First-principles data

LaTiO3 (C2/m), (001) surface, 5.8 Å film by HSE06 -> surface ionization energy 2.9 eV
triclinic C24H34N2O2Si2 (P-1) by r2SCAN+rVV10 -> bulk over shear modulus 2.38, longitudinal sound speed 3.72 km/s, transverse sound speed 1.93 km/s, mean sound speed 2.16 km/s, Debye temperature 310 K, minimum lattice thermal conductivity 0.98 W/(m K)
rhombohedral CaY2Al9 (R-3m), neutral point defect Y_Al (site 2 of 3), 48-atom cell, from the pure elements by vdW-DF2 -> formation energy 0.1 eV
elpasolite Rb2KScF6 (Fm-3m) by HSE06 -> calculated least direct gap 8.68 eV, calculated band gap with spin-orbit coupling 8.68 eV
monoclinic BaYBSe4 (P21/m) by r2SCAN+rVV10 -> gap slope with pressure -17.3 meV/GPa, calculated gap slope with log volume 0.80 eV, calculated least direct gap slope with log volume -0.13 eV, hydrostatic bulk modulus 46.1 GPa
rhombohedral InGa4PAs4 (R3m), -0.75% biaxial strain in the (0001) plane by HSE06 -> lattice constant a 4.014 Å, lattice constant c 49.91 Å, density 5.182 g/cm³, mean distance to the nearest neighbour 2.445 Å, shortest distance from P to its first shell of neighbours 2.371 Å, longest distance from P to its first shell of neighbours 2.431 Å
B2 ScAg (Pm-3m) by PBE+D3 -> formation energy -0.3 eV per atom [experimental value: formation enthalpy -52.5 kJ/mol]
tetragonal ordered Cd0.2Zn0.8O (I-4m2) by r2SCAN -> volume 13 Å³ per atom
BaTa6O16 (Amm2), neutral O vacancy, site 4d at 0 0.19 0.58, O-rich by r2SCAN -> formation energy 5.5 eV
orthorhombic CaTi2SnO6 (Pmm2) by HSE06 -> volume 13 Å³ per atom
orthorhombic ferric oxychloride (Pmmn), at 300 K by r2SCAN+U+rVV10 -> median free path (heat carriers) 53 nm, median speed (heat carriers) 3.1 km/s, median lifetime (heat carriers) 14 ps
rhombohedral barium zincate (R-3m) by r2SCAN + SOC -> r2SCAN gap with the coupling 2.83 eV